Laboratory data

When Fe2.15Ni0.85P (I-4, tetragonal schreibersite) is measured, the bulk modulus is 185 GPa.
When Gd2Mo2O7 (Fd-3m, powder, 295 K) is measured, the bulk modulus is 151.8 GPa.